Simulation summary

[HSE06] Cs3InO3 (space group P21/c, no. 14): calculated direct band gap = 3.77 eV, calculated band gap in the presence of spin-orbit coupling = 3.76 eV
[r2SCAN] Na2ZrGe2O7 (space group P-1, no. 2), 300 K: phonon frequency below which 50% of the heat is carried for a grain size of 100 nm = 71 cm⁻¹, phonon frequency below which 90% of the heat is carried for a grain size of 100 nm = 313 cm⁻¹
[r2SCAN] c-BN(110) contacted by Na: energy per unit interface area = 2.82 J/m²
[r²SCAN+U] cubic Cr3B7O13I boracite: NN B–O separation = 1.44 Å, NN Cr–O separation = 2.08 Å, NN Cr–I separation = 3.05 Å
[PBEsol] β-TaNO (space group P21/c), +1.6% biaxial strain in the (010) plane, other dimensions held: calculated smallest direct gap = 2.196 eV; vs expt.: unstrained TaNO (P21/c): smallest direct gap 2.67 eV (powder, optical)
[PBEsol+SOC] SrSnP (space group P4/nmm, no. 129): temperature coefficient of resistivity at room temperature = 0.35 % per K, electrical resistivity at 77 K = 7.5 μΩ cm, ρ_wire (8 nm, 300 K, best of three axes) = 52 μΩ cm, current-weighted MFP at room temperature = 7.6 nm, Drude lifetime τ_D at room temperature = 8.3 fs, electronic heat conductivity λ_e at room temperature by the Wiedemann–Franz–Lorenz law = 21 W/(m K)
[r2SCAN] Cm2AuP2O (space group C2/m, no. 12): Cm 6d partial density of states at the Fermi level per eV per Cm atom = 0.045, Cm 5f partial density of states at the Fermi level per eV per Cm atom = 0.011, 5d-projected local density of states at the Fermi level per eV per gold atom = 0.010, 3p-projected local density of states at the Fermi level per eV per phosphorus atom = 0.021, 2p-projected local density of states at the Fermi level per eV per oxygen atom = 0.002
[r2SCAN] MgSc2Ti (space group P4/mmm): crystal density = 3.046 g/cm3, average distance from each atom to its closest neighbor = 3.063 Å, unit-cell edge length a = 3.211 Å, c-axis lattice parameter = 8.569 Å, avg. NN distance at the Ti site (12 neighbors) = 3.080 Å
[r2SCAN] YMgZnIn (space group F-43m): formation energy per atom = -0.36 eV/atom
[HSE06] CsBiSnTe3 (space group P21/m, no. 11): calculated band gap E_g = 1.20 eV
[r2SCAN] AgZn2BO4 (space group I-42m, no. 121): formation energy per atom = -1.63 eV/atom
[SevenNet-l3i5 (machine-learned potential)] Mn5Ge3 (space group I4/mcm): G_VRH = 38.87 GPa, E_VRH = 95.36 GPa, stiffness matrix element C11 = 150.1 GPa, stiffness matrix element C12 = 57.79 GPa, stiffness matrix element C13 = 3.39 GPa, stiffness matrix element C33 = 113.5 GPa